Simulation summary

HfMgF₆ (No. 148) by DFT-r2SCAN => static relative permittivity 5
rhombohedral cesium lead fluoride by r2SCAN+rVV10 => static relative permittivity 12
rocksalt calcium sulfide, +1.5% biaxial strain parallel to (001) by DFT-PBE => static relative permittivity 13; vs expt.: unstrained CaS (Fm-3m): static permittivity 9.3
8H-zinc sulfide, -3% biaxial strain parallel to (0001) by DFT-PBEsol => static relative permittivity 9; vs expt.: unstrained ZnS (ZnS type): static permittivity 8.3
PbBaCs₈Br₁₂ (No. 148) by DFT-PBE => static relative permittivity 9
Cs4W3Mo3O20 (C2) by DFT-r2SCAN => static relative permittivity 7
MoIn₂Ba₃O₉ (No. 164) by DFT-r2SCAN => static relative permittivity 37
SiGe₃O₈ (No. 71) by DFT-PBEsol => static relative permittivity 13
NaO (P-62m) by DFT-PBEsol => static relative permittivity 6
rutile GeO2 (P42/mnm), +1.5% biaxial strain in the (001) plane, other dimensions held by DFT-PBE (remark: doubtful) => static relative permittivity 18; vs expt.: unstrained GeO2 (P42/mnm): static permittivity 14.5 (single crystal, in the basal plane, infrared reflectance)
Ti₂O₅C₂N₂ (No. 12) by r2SCAN+rVV10 => static relative permittivity 24
Al₁₁CuO₁₇ (No. 194) by DFT-r2SCAN => static relative permittivity 11
NiLuAs (No. 216) by r2SCAN+rVV10 => static relative permittivity 19
TiHf₃O₈ (No. 121) by DFT-PBEsol => static relative permittivity 47
Al₄As₃P (No. 215) by revPBE+D3(BJ) => static relative permittivity 11
arsenopyrite-type RuSbTe by DFT-r2SCAN => static relative permittivity 30